Computed values

Within r2SCAN and HSE06, Ag2MnSiS4 (I-42m) is found to have a total (electronic + ionic) dielectric constant of 7.9.
Within PBEsol, RhAsSe (P2₁3) (external pressure of 20 GPa) is found to have a total (electronic + ionic) dielectric constant of 23.7.
Within PBEsol, ordered AlP₀.₈As₀.₂ (I-4m2) is found to have a total (electronic + ionic) dielectric constant of 10.7.
CdSrH₂O₂F₂ (Pm) (fixed CaCdH₂O₂F₂ cell) was studied in PBEsol, where its total (electronic + ionic) dielectric constant equals 8.1.
Within r2SCAN and r2SCAN+rVV10, CdCl2-type magnesium chloride is found to have a total (electronic + ionic) dielectric constant of 5.2.
Within r2SCAN, Mg3GeSe4 (I-42m) is found to have a total (electronic + ionic) dielectric constant of 9.8.
ZnSrCl₄ (I4₁/a) was studied in r2SCAN and r2SCAN+rVV10, where its total (electronic + ionic) dielectric constant equals 8.0.
Ti₂InTlO₇ (C2) was studied in PBEsol, where its total (electronic + ionic) dielectric constant equals 16.0.
zinc hexafluoroantimonate (P-1) was studied in r2SCAN and r2SCAN+rVV10, where its total (electronic + ionic) dielectric constant equals 5.0.
Within r2SCAN, BaSi₂O₂N₂ (Cmc2₁) is found to have a total (electronic + ionic) dielectric constant of 19.2.
Sn₂Mg₆Ge (P-3m1) was studied in r2SCAN, where its total (electronic + ionic) dielectric constant equals 21.9.
Experimentally, ZnTe (zincblende) has a static permittivity of 10.1 (clamped). zinc telluride (P4₂/mnm) was studied in r2SCAN, where its total (electronic + ionic) dielectric constant equals 9.9.
Within r2SCAN and r2SCAN+rVV10, SrBi2Te4 (R-3m) is found to have a total (electronic + ionic) dielectric constant of 36.0.
As measured, SnS2 (P-3m1) has a static permittivity of 17.8 (in the basal plane). Within r2SCAN and r2SCAN+rVV10, tin disulfide (R-3m) is found to have a total (electronic + ionic) dielectric constant of 12.6.
Experiment gives LaTaO4 (monoclinic P21/c) a static permittivity of 21.2 (ceramic, 300 K, infrared reflectivity fit). lanthanum tantalate (C2/c) was studied in HSEsol, where its total (electronic + ionic) dielectric constant equals 19.1.
MoSc₆O₁₂ (R-3) was studied in r2SCAN, where its total (electronic + ionic) dielectric constant equals 40.3.
BeCN₂ (I-42d) was studied in r2SCAN, where its total (electronic + ionic) dielectric constant equals 6.5.
ordered Ge₀.₁₂₅Si₀.₈₇₅ (P-43m) was studied in r2SCAN, where its total (electronic + ionic) dielectric constant equals 12.0.
Within r2SCAN+rVV10, ZnCa₃Te₄ (P-43m) is found to have a total (electronic + ionic) dielectric constant of 7.3.
Within r2SCAN+D3(BJ), BaB₂GeO₆ (R-3) ([0001] axis strained by +1.5%, remaining dimensions unchanged) is found to have a total (electronic + ionic) dielectric constant of 9.8.
Experimentally, unstrained SiO2 (phase not stated) has a static permittivity of 3.9. coesite (silica) ((010) plane strained biaxially by +1%) was studied in r2SCAN, where its total (electronic + ionic) dielectric constant equals 5.0.
Within r2SCAN, Mg₂BaAs₂O₈ (R-3) (external pressure of 1.5 GPa) is found to have a total (electronic + ionic) dielectric constant of 9.2.
ordered SrLaNa₀.₅Li₀.₅SSe₂ (Amm2) was studied in r2SCAN, where its total (electronic + ionic) dielectric constant equals 16.3.
chalcopyrite magnesium silicon arsenide (shear strain of +1.8% between the [001] and [100] directions) was studied in PBEsol (remark: doubtful), where its total (electronic + ionic) dielectric constant equals 12.6.
Within PBEsol, YTeF (Pnma) (fixed YSeF cell) is found to have a total (electronic + ionic) dielectric constant of 14.6.
As measured, Si (Fd-3m) has a static permittivity of 11.9 (DC). c-silicon was studied in revPBE, where its total (electronic + ionic) dielectric constant equals 12.8.
Within PBEsol, ordered Ba₀.₅Sr₀.₅AuSi₂P₃ (Pm) (remark: doubtful) is found to have a total (electronic + ionic) dielectric constant of 18.6.
In experiments on LiBr (Fm-3m), the static permittivity is 13.23 (290 K). LiBr (P42/mnm) was studied in BLYP, where its total (electronic + ionic) dielectric constant equals 5.0.
Within PBEsol, B3 calcium telluride (external pressure of 1.5 GPa) is found to have a total (electronic + ionic) dielectric constant of 6.3.
V₂LiO₅ (Pmn2₁) was studied in r2SCAN+U and HSE06, where its total (electronic + ionic) dielectric constant equals 11.7.
bixbyite In2O3 (Ia-3) (+2.4% biaxial strain in the (001) plane, other dimensions held) was studied in r2SCAN, where its total (electronic + ionic) dielectric constant equals 11.8.
CdSbP (C2) was studied in r2SCAN and r2SCAN+rVV10, where its total (electronic + ionic) dielectric constant equals 21.4.